Calculated properties

cobalt gallium selenide (CoGa2Se4) [#121], +1.5% equibiaxial strain in (001), other strain components zero by r2SCAN+rVV10 => largest spin moment on one atom 2.388 μB, energy relative to the unstrained cell 3.692 meV/atom, mean in-plane stress, positive in tension 1.634 GPa
HgIrF6 [R-3] by DFT-HSE06 => largest spin moment on one atom 0.631 μB
MnTiF6 [P-1], -3% biaxial strain in the (010) plane by DFT-r2SCAN => largest spin moment on one atom 4.362 μB, energy relative to the unstrained cell 4.677 meV/atom, mean in-plane stress, positive in tension -2.055 GPa
ErSF(100) surface [#129], thickness t = 3.7 Å by sX-LDA (remark: not the ground state) => largest spin moment on one atom 2.934 μB
francium zinc telluride (Fr2ZnTe2) [#15], point defect H_i (q = 0), simulation box of 30 atoms by DFT-HSE06 (remark: doubtful) => largest spin moment on one atom 0.740 μB
CsRbMgCrH6 [#156], ferromagnetic (10-10) sheets with alternating magnetization by DFT-r2SCAN => largest spin moment on one atom 1.581 μB, energy relative to the ferromagnetic start 0.13 meV per Cr atom
cesium iridium oxide (Cs4IrO4) [#12], (010) surface, thickness t = 6.7 Å by DFT-r2SCAN => largest spin moment on one atom 1.634 μB
zirconium oxide (Zr3O2), (10-11) slab, approximately 12 Å thick, with Ti on the outermost Zr sites by HSE03 => largest spin moment on one atom 0.642 μB
nickel zinc fluoride (NiZnF4) [#82] by DFT-PBEsol => largest spin moment on one atom 1.623 μB
Fr2MoOBr5 [#107], at the lattice parameters of Fr2MoOCl5 by DFT-HSE06 => largest spin moment on one atom 0.477 μB
uranium nitride bromide [#129] by DFT (LDA) => largest spin moment on one atom 1.794 μB
CoPO4 [Pnma] by DFT-PBEsol (remark: not the ground state; doubtful: the moment doesn't fit the electron count, so bands are partly filled on this k-mesh) => largest spin moment on one atom 2.862 μB [experimental value: ordered moment = 3.1 μB (for Co, neutron powder diffraction)]
magnesium vanadium oxide (Mg3VO4) [#13] by BEEF-vdW => largest spin moment on one atom 2.434 μB
OsHBr2Cl4 [#12], -1% equibiaxial strain in (100) by rev-vdW-DF2 => largest spin moment on one atom 1.831 μB, energy relative to the unstrained cell 0.762 meV/atom, mean in-plane stress, positive in tension -0.351 GPa
potassium ruthenium bismuth oxide (KRuBi2O6) [#146], -3.6% equibiaxial strain in (0001), other strain components zero by DFT-HSE06 => largest spin moment on one atom 1.943 μB
CoC4N2H8O4 [#12] by r2SCAN+D3(BJ) => largest spin moment on one atom 2.657 μB